Calculated properties

r2SCAN+rVV10 gives Ag4 Br7 Rb1 [Immm, orthorhombic] an atomic volume of 27.3 Å3/atom.
r²SCAN predicts that the Ge1 Sb1 V6 (110) surface [Pm-3, cubic] (terminated by 2 V, with 2 V and 2 V beneath) has a work function of 3.73 eV.
Experiment gives undoped CdS (wurtzite, P63mc) a band gap of 2.42 eV (at Γ). HSEsol gives a Ge_Cd center in wurtzite CdS (1 in 18) a calculated widest band gap in the vicinity of the Fermi level of 1.421 eV and a calculated energy gap between occupied and unoccupied states of 1.421 eV.
r2SCAN + SOC gives Se4 Tl2 Zn1 [I-4, tetragonal] a spin-orbit split-off energy of 0.35 eV, a valence-band spin splitting Δv of 0.00 meV, an α (VB spin splitting) of 0.34 eV Å, a spin splitting ΔCB of 0.00 meV and a spin-splitting coefficient αCB of 0.36 eV Å.
r2SCAN+U predicts that Ba2NiPtO6 [Fm-3m] has a d(log moment)/d(log volume) of 0.01 and a hydrostatic bulk modulus of 139 GPa.
r2SCAN+rVV10 gives K2LiTaSe2S2 [Fmm2] a formation energy from the elements of -1.34 eV per atom.
HSE06 + SOC predicts that n-type carriers in Ag1 Cu1 Hg1 Se4 Si1 [I-4, tetragonal] has a maximum S²σ/τ at 300 K for abs(S) ≥ 100 μV/K of 1.3 ×10¹⁰ W/(m K² s) and a maximum S²σ/τ at 600 K for abs(S) ≥ 100 μV/K of 3.5 ×10¹⁰ W/(m K² s).
When BaAg2SnSe4 (I222) is measured, the volume is 27.81 Å³/atom (298 K, diffraction). r²SCAN gives BaAg2SnSe4 [I-42m] an atomic volume of 28.3 Å3/atom.
PBEsol+DMFT predicts that Hf2 In2 Mn1 S6 [C2/m, monoclinic] has a maximum long-time d-shell magnetic moment in the paramagnetic phase of 4.674 Bohr magnetons and a max. d-shell μ_inst of 4.710 Bohr magnetons.
r²SCAN predicts that Ni4Al [I4/m] has a worst-axis resistivity scaling figure of merit ρ0 × λ of 10.2 ×10⁻¹⁶ Ω m² and a spin polarization of the current of 71 %.
r²SCAN predicts that Al1 N7 O2 Si5 Sr1 [P1, triclinic] has a number of 3p electrons per aluminum atom in filled states of 0.8, a centroid of the occupied Al 3p PDOS (E_VBM = 0) of -4.10 eV, a number of 3p electrons per silicon atom in filled states of 1.1, a centroid of the occupied Si 3p PDOS (E_VBM = 0) of -5.02 eV, a number of 2p electrons per oxygen atom in filled states of 5.2 and a centroid of the occupied O 2p PDOS (E_VBM = 0) of -4.33 eV.
r2SCAN+rVV10+SOC predicts that Au1 Ni5 Sn6 [R-3, rhombohedral] (at 8 GPa) has an atomic volume of 16.7 Å3/atom.
r²SCAN predicts that Na4P2S6 [C2/m] (at 300 K) has a lattice thermal conductivity κL in the a direction of 1.2 W/(m·K), a κph ∥ b of 1.5 W/(m·K) and a LTC along the c-axis of 1.4 W/(m·K).
When ZnO (wurtzite, P63mc) is measured, the band gap is 3.37 eV. GW (G0W0@PBEsol) predicts that ZnO [P42/mnm] has a calculated VBM–CBM gap of 2.18 eV.
r²SCAN predicts that Cu1 Ir1 Mo4 Ta1 W1 [Pmm2, orthorhombic] (+1% biaxial strain in the (010) plane) has an atomic volume of 15.6 Å3/atom.
r2SCAN+rVV10 gives Ag1 Br5 Hg2 [Cm, monoclinic] an EFG Vzz (Ag) of -4.29 ×10²¹ V/m² and an EFG asymmetry (Ag) of 0.90.
r²SCAN predicts that Sn2 Sr1 Zn2 [P21/m, monoclinic] (remark: has imaginary modes; without LO-TO splitting) has a highest Γ-point phonon frequency of 201 cm⁻¹.
r2SCAN + SOC gives holes in Cd1 O1 [P63mc, hexagonal] (remark: The undoped crystal's own electrons and holes change the coefficient by 10 μV/K or more up to 10¹⁹ per cm³ at 300 K, up to 10²⁰ at 600 K and up to 10²⁰ at 900 K, and the second set's often at heavier doping and lower temperature too. Those values, of which some even have their sign reversed, hang on the gap, and on giving electrons and holes the same relaxation time. r2SCAN usually makes a gap too narrow) an absolute Seebeck coefficient S(T = 600 K) at doping level N = 1e+18 cm⁻³ of -102 μV K⁻¹, an absolute Seebeck coefficient S(T = 600 K) at doping level N = 1e+19 cm⁻³ of -55 μV K⁻¹, an absolute Seebeck coefficient S(T = 600 K) at doping level N = 1e+20 cm⁻³ of 269 μV K⁻¹ and an absolute Seebeck coefficient S(T = 600 K) at doping level N = 1e+21 cm⁻³ of 167 μV K⁻¹.
r²SCAN gives B3 Br1 O9 Sr5 [C2221, orthorhombic] a mh* along c of 1.8 m₀ and a hole effective mass along a of 2.7 m₀.
r²SCAN gives FeNi2ZnN [P4/mmm] a bulk modulus B0 of 195 GPa.
r2SCAN+rVV10 predicts that RbSiAsS4 [P21/m] has an electron DOS effective mass of 1.2 m₀, an effective density of states in the conduction band at 300 K of 3.3e+19 per cm³, an energy difference between the first and second conduction bands of 0.29 eV, a hole effective mass of 2.5 m₀, a valence band DOS mass of 4.0 m₀ and an effective density of states in the valence band at 300 K of 2e+20 per cm³.
r2SCAN+rVV10 with HSE06 band edges gives a ScPt(111)/NdOBr(001) stack (remark: this method failed a lab check: a barrier's change between two metals on one substrate; 4f levels left out) a ΦBn of 1.58 eV and a ΦBp of 3.92 eV.
r²SCAN predicts that Sr2Ir4Ga3Ge [P-4m2] has an EFG Vzz (Sr) of -0.40 ×10²¹ V/m², an EFG asymmetry (Sr) of 0.28, a Sr quadrupolar coupling magnitude of 2.91 MHz, a highest Sr NQR frequency of 0.482 MHz, an EFG Vzz (Ge) of -3.08 ×10²¹ V/m² and an EFG asymmetry (Ge) of 0.00.
PBEsol+DMFT gives B2 Fe2 Li1 [I4/mmm, tetragonal] a maximum long-time d-shell magnetic moment in the paramagnetic phase of 0.842 Bohr magnetons, a max. d-shell μ_inst of 1.909 Bohr magnetons and a quasiparticle mass renormalisation of 2.175.
r²SCAN gives Sc1 Sn2 [I41/amd, tetragonal] a Sc root mean square displacement (1D RMSD) at 0 K of 0.049 Å and a Sn root mean square displacement (1D RMSD) at 0 K of 0.040 Å.
r2SCAN with HSE06 band edges predicts that S vacancy in CdZn3S4 [P-43m] (remark: further charges may be stable) has a ZPL for capture of a valence-band hole (initial charge state +1) of 1.71 eV, a relaxation energy for hole capture in charge state +1 of 1.13 eV, a mean phonon energy Eph for capture of a hole by the +1 charge state of 14 meV, a lower-bound estimate of the Huang–Rhys parameter S for hole trapping in charge state +1 of 82.6, a classical energy barrier for hole capture by multiphonon emission at charge +1 of 0.07 eV and a PL peak position for radiative hole capture by the +1 charge state of 0.58 eV.
r2SCAN+rVV10 gives a WC(10-10)/SnSe(100) [Pnma] stack a closest atomic contact across the interface of 2.28 Å and an interface dipole of 1.00 eV.
r²SCAN predicts that Au1 Ca1 Rh1 Si2 [I-4m2, tetragonal] has a formation energy from the elements of -0.69 eV per atom.
r²SCAN gives Ag1 Al4 Si3 Sr2 [P-4m2, tetragonal] an EFG Vzz (Sr) of -1.69 ×10²¹ V/m², an EFG asymmetry (Sr) of 0.98, a Sr quadrupolar coupling magnitude of 12.5 MHz, a highest Sr NQR frequency of 1.91 MHz, an EFG Vzz (Ag) of -9.76 ×10²¹ V/m² and an EFG asymmetry (Ag) of 0.00.
r2SCAN+rVV10 predicts that As1 Ga2 Se4 [P4/nnc, tetragonal] has a formation energy from the elements of -0.49 eV per atom.
PET-OMat-S (machine-learned potential) gives HfW2Sn [P21/m] a formation energy from the elements of 0.03 eV per atom.
r²SCAN gives Mn2 Pu1 Se4 [Cmcm, orthorhombic] a μ0M of 1.04 T and a spin polarisation P(EF) of 100 %.